Simulation summary

Measurements on Cu on ZnAs2 find a Schottky barrier for holes of 0.2 eV (single crystal, p-type, undoped). With r2SCAN+rVV10 with HSE06 band edges, we obtain for Fm-3m Cu (100) on P2_1/c ZnAs2 (100) (remark: this method failed a lab check: a barrier's change between two metals on one substrate) an n-type Schottky barrier height of 0.501 eV and a p-type Schottky barrier height of 0.379 eV.
With HSE, we obtain for Ca2(O2)F2 [C2/m] a theoretical smallest direct band-gap energy E_g,dir of 6.32 eV.
Calculations on Tm3InN [Pm-3m, cubic] with r²SCAN yield a L* value of 78, a CIELAB red-green coordinate a* of -1, a b* value of 4 and a CIE 1976 a,b chroma of 4.
Calculations on BaSrSn [F-43m, cubic] with HSE yield a theoretical band gap of 0.7 eV.
Calculations on TaWTeSe3 [Pm, monoclinic] with HSE yield a magnitude of the largest W magnetic moment within atomic spheres of 0.28 μB.
Calculations on Al2WO6 [P-31m, trigonal] ((0001)-plane biaxial strain: -1.2%) with HSE06+BSE yield an electron–hole binding energy of the lowest direct excitonic state of 1.042 eV, an optical gap (lowest bright exciton) of 3.383 eV and an index of refraction at 589 nm (excitons included) of 2.322.
Measurements on Na2UO4 (Pccn) find a volume of 14.49 Å³/atom (diffraction). Calculations on Na2UO4 [Cmmm] with r²SCAN yield an average volume per atom of 16 Å³/atom.
Calculations on SrCa2Al [P4mm] with SevenNet-0 (machine-learned potential) yield a heat of formation of -0.1 eV per atom.
Calculations on HgCd2O3 [Imm2] with r2SCAN + spin-orbit coupling (remark: The undoped crystal's own electrons and holes change the coefficient by 10 μV/K or more up to 10²⁰ per cm³ at 300 K, up to 10²⁰ at 600 K and up to 10²¹ at 900 K, and the second set's often at heavier doping and lower temperature too. Those values, of which some even have their sign reversed, hang on the gap, and on giving electrons and holes the same relaxation time. r2SCAN usually makes a gap too narrow. HSE06 gives these bands a gap of 0.29 eV) yield a thermoelectric power of the undoped crystal at 300 K with density-of-states scattering of -173 μV K⁻¹, a thermoelectric power of the undoped crystal at 600 K with density-of-states scattering of -115 μV K⁻¹ and a thermoelectric power of the undoped crystal at 900 K with density-of-states scattering of -94 μV K⁻¹.
With r2SCAN+D4, we obtain for the (0001) surface plane of hexagonal LaBr3 [P6_3/m, hexagonal] (11.1 Å thick) a surface energy per unit area of 0.4 J/m².
With r²SCAN, we obtain for LaAcSn6 [P4/mmm, tetragonal] a per-atom electron population of the occupied Ac(5f) states of 0.5, an occupied Ac 5f band center relative to the Fermi level of -2.89 eV, a per-atom electron population of the occupied Sn(5s) states of 1.5, an occupied Sn 5s band center relative to the Fermi level of -7.05 eV, a per-atom electron population of the occupied Sn(5p) states of 2.4 and an occupied Sn 5p band center relative to the Fermi level of -2.71 eV.
With r²SCAN, we obtain for Sb2S5 [C2/c, monoclinic] an electron band mass of 0.18 m₀.
With HSE, we obtain for In2GaTe2Se [P-3m1, trigonal] (+3% biaxial strain in (11-20), no Poisson relaxation) an E_strain of 11.83 meV per atom and an average in-plane stress (σ_xx + σ_yy)/2 (tensile > 0) of 1.640 GPa.
Calculations on Cu8Ag [I4/mmm, tetragonal] with GFN1-xTB (tight binding) yield an incompressibility of 80 GPa.
With r²SCAN, we obtain for Cs2TlScF6 [Fm-3m] a per-atom electron population of the occupied Cs(5p) states of 5.9, a normalized first moment of the occupied Cs 5p projected density of states about the VBM of -6.40 eV, a per-atom electron population of the occupied Tl(6s) states of 1.8, a normalized first moment of the occupied Tl 6s projected density of states about the VBM of -1.88 eV, a per-atom electron population of the occupied Tl(6p) states of 0.5 and a normalized first moment of the occupied Tl 6p projected density of states about the VBM of -3.81 eV.
With r²SCAN, we obtain for Zr3NbAl2C2 [P3m1, trigonal] a per-atom electron population of the occupied C(2p) states of 3.2 and an occupied C 2p band center relative to the Fermi level of -3.40 eV.
Calculations on Ti3GaAl2 [Cmmm] with r²SCAN yield a Ga-site V_zz of -7.88 ×10²¹ V/m², a quadrupole asymmetry parameter for gallium of 0.08, an unsigned quadrupole coupling constant (QCC) of Ga of 32.6 MHz and a highest zero-field quadrupole resonance frequency of the Ga nuclei of 16.3 MHz.
Calculations on Hf5W2 [R-3m, rhombohedral] with OFR2 (remark: doubtful: the cells may differ in a second way, such as a distortion that only some of them made, so their differences needn't come from the stated change) yield a density of electronic states g(E) within roughly 0.2 eV on either side of the Fermi level of 1.436 states/eV per atom.
With spin-polarised G0W0@HSE06 (with r2SCAN+U's spin-orbit coupling added), we obtain for double perovskite Ba2NiMoO6 a conduction band edge spin splitting (HSE06+G0W0 with SOC) of 0.00 eV, a QP band gap E_g (G0W0/HSE06, with SOC) of 3.98 eV and a separation between the CBM and the lowest empty d state in spin-orbit-corrected one-shot GW starting from HSE06 of 0.00 eV.
With r2SCAN+U, we obtain for MnV(PO4)2F2 [P-1, triclinic] a heat of formation of -2.4 eV per atom.
With r²SCAN, we obtain for ScMgAu2Zn2 [P-3m1, trigonal] a ħω_p (intraband, unscreened) of 6.07 eV, a smallest principal value of unscreened ħω_p of 6.02 eV, a lowest plasmon frequency of 11.53 eV, a Q_LSP (−ε′/ε″) at 633 nm of 0.45, a solar-weighted absorptance of an optically thick sample of 33 % and a visible light transmission (VLT) through a 10 nm film of 33 %.
Calculations on CrIrSbO6 [P42nm] with r2SCAN+U yield an E_above_hull of 35 meV per atom, a ρ_calc of 7.90 g cm⁻³ and a ΔE_f with SOC of -1.652 eV per atom.
With HISS, we obtain for the (11-20) surface of La2PtPd [R-3m] (8.4 Å film) a density of electronic states g(E) within roughly 0.2 eV on either side of the Fermi level of 0.528 states/eV per atom.
With r2SCAN+rVV10, we obtain for Sr2CuO4 [I4/mmm, tetragonal] a net spin moment of 0.0 μB/atom.